{"compound": "hcp Ru", "space_group": "P63/mmc", "method": "revTPSS", "bulk modulus [GPa]": 350, "experiment": "bulk modulus = 321 GPa"}
{"compound": "cubic LiZn(100)/tetragonal Na2HgO2(001)", "method": "r²SCAN+rVV10 with HSE06 band edges", "remark": "this method failed a lab check: a barrier's change between two metals on one substrate", "electron barrier [eV]": 0.18, "hole barrier [eV]": 2.61}
{"compound": "RuO3 (ruthenium(VI) oxide)", "space_group": "P6322", "system": "substitutional P on the O site (P_O), 1 in 18", "method": "r²SCAN", "density of states within about 0.4 eV of the Fermi level [states/eV per atom]": 0.478}
{"compound": "LaY2ScSe6", "space_group": "R3", "system": "at 600 K", "method": "r²SCAN+rVV10", "lattice thermal conductivity [W/(m K)]": 0.95, "isotopically pure lattice thermal conductivity [W/(m K)]": 0.95, "lattice thermal conductivity in 100 nm grains [W/(m K)]": 0.78, "lattice thermal diffusivity [mm²/s]": 0.66, "isochoric heat capacity [MJ/(m³ K)]": 1.44, "heat capacity weighted anharmonic linewidth percent of frequency": 5.5}
{"compound": "CsAgCuCl4", "space_group": "P21/m", "method": "r²SCAN+U+rVV10", "energy above hull [meV/atom]": 71, "density [g/cm³]": 4.01}
{"compound": "C16H15NO5", "space_group": "P21", "method": "r²SCAN+rVV10", "energy above hull [meV/atom]": 259, "cohesive energy [eV/atom]": 5.03, "density [g/cm³]": 1.47}
{"compound": "formicaite (calcium methanoate)", "method": "r²SCAN+rVV10 and r²SCAN", "strongest infrared line [cm-1]": 1600, "strongest infrared line's intensity [km/mol]": 2350, "total infrared intensity [km/mol]": 4231, "highest polar longitudinal frequency [cm-1]": 2996}
{"compound": "(0001) Cs3Lu3HfO8 surface", "space_group": "P63/m", "method": "r²SCAN", "remark": "may be polar", "surface energy [J/m²]": 1.47}
{"compound": "MnNiZn2", "space_group": "I4/mmm", "method": "r²SCAN + spin-orbit coupling", "orbital moments (spins along a, Ni) [μB]": 0.027}
{"compound": "Ti6Sn2C", "space_group": "P-3m1", "method": "r²SCAN", "unscreened plasma energy of free electrons [eV]": 1.14, "least unscreened plasma energy over polarisations [eV]": 1.07, "lowest plasmon [eV]": 17.33, "sunlight absorbed by an opaque piece [%]": 47, "daylight through a 10 nm film [%]": 30, "width of hyperbolic range [eV]": 0.00}
{"compound": "Immm LiC(112) on F-43m CdS(110)", "method": "r²SCAN+rVV10", "work of separation [J/m²]": 0.917, "shortest distance across [Å]": 2.28, "interface dipole [eV]": -0.946}
{"compound": "C12H15N3O", "space_group": "P-1", "method": "r²SCAN+rVV10", "volume [Å³ per atom]": 8.6}
{"compound": "hexagonal WC(10-10)/cubic MgSc2S4(100) junction", "method": "r²SCAN+rVV10", "remark": "this method failed a lab check: work of separation", "work of separation [J/m²]": 1.07}
{"compound": "La4Al2O9", "space_group": "P21/c", "method": "HSE06", "magnetic moment [μB per atom]": 0.00}
{"compound": "Zr2Si3", "space_group": "Fdd2", "method": "PBEsol", "volume [Å³ per atom]": 16.2}
{"compound": "Ta2Co2Rh", "space_group": "P4/mbm", "method": "r²SCAN", "quadrupole coupling size (Co) [MHz]": 78.7, "highest NQR line (Co) [MHz]": 16.8, "field gradient Vzz (Rh) [×10²¹ V/m²]": 5.92, "field gradient's asymmetry (Rh)": 0.00}